{"formula": "trigonal Pb₄Ni₃Pt₂", "sg": "P3m1, trigonal", "xc": "DFT (PBEsol)", "volume [Å³ per atom]": 19}
{"formula": "monoclinic Zr₃Ca₄BaRb₆O₁₄", "sg": "C2/m, monoclinic", "xc": "r2SCAN meta-GGA", "volume [Å³ per atom]": 16}
{"formula": "monoclinic NpIn₂TlCl₆", "sg": "C2/m, monoclinic", "xc": "r²SCAN+U", "volume [Å³ per atom]": 35}
{"formula": "cubic KSrFeCmO₆", "sg": "F-43m, cubic", "xc": "r²SCAN+U", "volume [Å³ per atom]": 13}
{"formula": "CuScS2", "sg": "I-42d", "measured": "CuScS2 (P3m1): volume = 18.40 Å³/atom (diffraction)", "xc": "vdW-DF", "volume [Å³ per atom]": 23}
{"formula": "rhombohedral silver hexafluoroantimonate(V) (AgSbF₆)", "sg": "R-3, rhombohedral", "measured": "AgSbF6 (Ia-3): volume = 14.93 Å³/atom (diffraction)", "xc": "SevenNet-l3i5 (machine-learned potential)", "volume [Å³ per atom]": 18}
{"formula": "Ruddlesden–Popper Zr₂Ba₃O₇", "case": "NM calculation", "xc": "r²SCAN+rVV10", "volume [Å³ per atom]": 16}
{"formula": "triclinic C₁₈H₁₅Cl₃N₂Zn", "sg": "P-1, triclinic", "xc": "r²SCAN+rVV10", "volume [Å³ per atom]": 11}